DFT results

r2SCANh run on BaCa2P2 [P-3m1], +1.5% uniaxial strain along [11-20] finished: volume = 31 Å3/atom
r2SCAN run on Sr8Mn3N8 [C2/m] finished: volume = 19 Å3/atom
r2SCAN+rVV10 run on C2F6O3 [P-1], at 6 GPa finished: volume = 9 Å3/atom [experiment: C2F6O3 (P-1) at ambient pressure: volume 12.73 Å³/atom (diffraction)]
r2SCAN run on La3AlGe [Fmmm] finished: volume = 29 Å3/atom
PBEsol run on CrMoPt2Pd2 [Pmm2] finished: volume = 14 Å3/atom
r2SCAN+U run on Sr4MnFe3O12 [Im-3m] finished: volume = 11 Å3/atom
rev-vdW-DF2 run on cubic Laves phase CeAl2 finished: volume = 21 Å3/atom [experiment: volume 21.74 Å³/atom (diffraction)]
RPBE run on diopside (CaMgSi2O6) [C2/c] finished: volume = 12 Å3/atom [experiment: volume 10.97 Å³/atom (diffraction)]
r2SCAN run on TlGd(CO3)2 [C2/c] finished: volume = 14 Å3/atom
r2SCAN run on Y4S [R-3m] finished: volume = 30 Å3/atom
r2SCAN run on Ag3Sn [P63/mmc], +0.8% biaxial strain in the (10-10) plane finished: volume = 19 Å3/atom [experiment: unstrained Ag3Sn (Pmmn): volume 18.49 Å³/atom (diffraction)]
r2SCAN run on HfTiSi2 [Pmn21] finished: volume = 16 Å3/atom